DFT results

Task: estimate the r²SCAN+rVV10 result for orthorhombic Cl₂F₂Sn (#64).
Answer: highest Γ-point phonon frequency without LO–TO splitting 521 cm^-1, phonon frequency ω of the strongest Raman-active mode with 120 < ω < 400 cm⁻¹ 361 cm^-1, differential Raman cross-section per unit volume of the most intense peak between 120 and 400 cm⁻¹ 406.4 10⁻⁹ per cm and steradian, Raman efficiency summed over all non-longitudinal modes between 120 and 400 cm⁻¹ 426.8 10⁻⁹ per cm and steradian and integrated intensity of the strongest Raman peak between 120 and 400 cm⁻¹ relative to the whole spectrum 55 %

Q: What does GGA-PBE give for tetragonal B₂NiTa₂ (#127)?
A: The computed bandgap energy is 0.00 eV.

Q: What does GGA-PBEsol give for α-Mg (+4.5% biaxial strain in the (10-10) plane, other dimensions held) (remark: doubtful)?
A: The average electron speed at the Fermi level is 9.598 10⁵ m/s and the strain energy per atom is 19.37 meV per atom.

As measured, unstrained Pt2Al3 (Ni2Al3 type, P-3m1) has a = 4.207, c = 5.173 Å (powder XRD with LaB6 standard). As measured, unstrained Pt2Al3 (phase not stated) has a density of 9.862 g/cm³ (phase stable below 1794 K, X-ray).
Task: estimate the GGA-PBEsol result for Pt2Al3 (P-3m1) (+3% biaxial strain in the (0001) plane).
Answer: a 4.333 Å, c 5.091 Å, density 9.448 g/cm³, average nearest-neighbor distance ⟨dNN⟩ 2.513 Å, min. Al–1NN distance 2.483 Å and maximum distance from Al to its first-shell neighbors 3.076 Å

Task: estimate the GGA-PBEsol result for sulvanite Cu3NbSe4 (P-43m).
Answer: wavenumber of the lowest-lying optical phonon at the Brillouin zone centre (negative if imaginary) 75.12 cm^-1, lattice thermal conductivity (κxx + κyy + κzz)/3 at 300 K 6.242 W m-1 K-1 and mean κ_lat of the monoisotopic crystal at T = 300 K 6.351 W m-1 K-1

Task: estimate the GGA-PBEsol result for CsCl-type RuSi (#221) (+1.5% uniaxial strain along [110], other dimensions held).
Answer: wavenumber of the lowest-lying optical phonon at the Brillouin zone centre (negative if imaginary) 204.2 cm^-1

Q: What does r2SCAN meta-GGA give for PbGe2O6 (P-31m)?
A: The computed lowest direct bandgap is 0.71 eV.

In the lab, LiInTe2 (I-42d) shows a band gap of 1.5 eV (tetragonal, direct).
Task: estimate the DFT-LDA result for chalcopyrite LiInTe2 (I-42d).
Answer: computed bandgap energy 1.49 eV

Q: What does GGA-PBE give for the (103) tetragonal H₂PdZr₂ surface (#139)?
A: The surface energy γ is 1.43 J/m^2.

Task: estimate the r²SCAN+rVV10 result for MgMnS2 (R-3m).
Answer: V/N 17.4 Å3/atom

Measurements on Rh (Fm-3m) find a bulk modulus of 276 GPa (fcc, 298 K, annealed).
Task: estimate the GGA-PBEsol result for Rh.
Answer: B0 296 GPa

Task: estimate the r²SCAN+D4 result for trigonal Au₃I₆Ir (#149).
Answer: magnetization M 0.00 μB/atom

Q: What does rev-vdW-DF2 give for trigonal AsBiBr₂Cd (#156)?
A: The formation enthalpy is -0.48 eV atom⁻¹.

Task: estimate the r²SCAN+rVV10, averaged at 300 K result for trigonal F₆Li₂Pb (#162).
Answer: average hole effective mass 7.19 m_e

Q: What does isotropic Eliashberg theory in r²SCAN give for hexagonal B₆MoSc₂ (#191)?
A: The isotropic Eliashberg Tc (r2SCAN) is 0.0 K.

In the lab, GeMo3 (Pm-3n) shows a formation enthalpy of -21 kJ/mol, or -0.0544 eV/atom.
Task: estimate the TPSS result for A15 GeMo₃ (#223) (remark: doubtful: it includes the strain energy of another functional's geometry).
Answer: formation enthalpy -0.19 eV atom⁻¹

Q: What does HSE06 hybrid DFT give for tetragonal Cu₂PbS₄Si (#121)?
A: The computed lowest direct bandgap is 2.37 eV.

Q: What does GGA-PBEsol give for tetragonal BC₂Pd₂ (#139)?
A: The wavenumber of the lowest-lying optical phonon at the Brillouin zone centre (negative if imaginary) is -43.25 cm^-1.

Task: estimate the r2SCAN meta-GGA result for rhombohedral P₂Pb₂Sr (#166).
Answer: density 6.42 g/cm³, E_compound − E_competing phases -71 meV per atom and cohesive energy of the solid 3.48 eV atom⁻¹

Q: What does r²SCAN+D4 give for triclinic (C₂H₃N₃)₂(I₂) (#2)?
A: The density is 2.55 g/cm³ and the E_compound − E_competing phases is 291 meV per atom.

Task: estimate the GGA-PBEsol result for hexagonal HfN₂Zr (#187).
Answer: room-temperature resistivity 14.8 μΩ cm

Task: estimate the r2SCAN meta-GGA result for elpasolite CoF₆KRb₂.
Answer: density 3.91 g/cm³ and cohesive energy of the solid 4.01 eV atom⁻¹

Task: estimate the GGA-PBEsol result for cubic O₃Re (#221) (-2.25% uniaxial strain along [110], other dimensions held).
Answer: wavenumber of the lowest-lying optical phonon at the Brillouin zone centre (negative if imaginary) 362.4 cm^-1

Q: What does r2SCAN meta-GGA give for YZnPO (R-3m)?
A: The high-frequency dielectric constant ε∞ (r2SCAN) is 7.64.